Cd6Te5S [P3m1] by r2SCAN+rVV10 → shear elastic modulus 14 GPa, Young's modulus 37 GPa
rhombohedral Na8GeSi6O18 [R-3m] by DFT (r2SCAN) → atomic volume 11 Å^3/atom
orthorhombic intermetallic SrRhBi [Pnma] by r2SCAN+rVV10 → lightness (L*) 64, redness (a*) 8, CIELAB b* -1, chroma C* 8
PbLa3O2 [I4/mmm] by DFT (r2SCAN) → net spin moment 0.0 μB per atom
Si2BP [I-42d] by DFT (r2SCAN) → heat of formation -0.2 eV atom⁻¹
Hf6C2ON3 [C2/m] by DFT (r2SCAN) → reflectance at a wavelength of 450 nm 54 %, reflectance at a wavelength of 550 nm 75 %, reflectance at a wavelength of 633 nm 79 %, reflectance at a wavelength of 650 nm 80 %
cubic intermetallic Ti3In [Pm-3m], Au_In, 1/8 substitution by rev-vdW-DF2 → density of electronic states g(E) within roughly 0.4 eV on either side of the Fermi level 1.328 states/eV per atom
tetragonal neodymium nickel oxide Nd4Ni3O8 (001) [I4/mmm], outermost layer a half layer of NiO2, subsurface Nd by r2SCAN+U → mean surface energy γ 1.36 J/m^2, energy of the lowest unoccupied surface state below the CBM 0.19 eV, average of the principal surface stresses (mean of both faces, tension positive) 0.3 N/m
cubic intermetallic La2PtPd [Fm-3m] by PET-OMAD-S (machine-learned potential) → Voigt–Reuss–Hill shear modulus 9.10 GPa, E_Hill 26.34 GPa, second-order elastic constant C11 100.1 GPa, second-order elastic constant C12 72.84 GPa, second-order elastic constant C44 6.92 GPa, Poisson's ratio (Voigt–Reuss–Hill average) 0.446
orthorhombic SrPbO3 [Pnma] by r2SCAN+rVV10 → atomic volume 15 Å^3/atom; vs expt.: volume = 14.54 Å³/atom (diffraction)
MgPt3 [I4/mmm] by DFT (r2SCAN) → average Mg Bader charge 1.66 e, average Pt Bader charge -0.55 e
tetragonal hafnium niobium carbide HfNbC2 [P4/mmm] by DFT (r2SCAN) → density of states at the Fermi level with spin-orbit coupling 0.29 per eV per atom, cohesive energy Ec including the spin-orbit interaction 7.77 eV atom⁻¹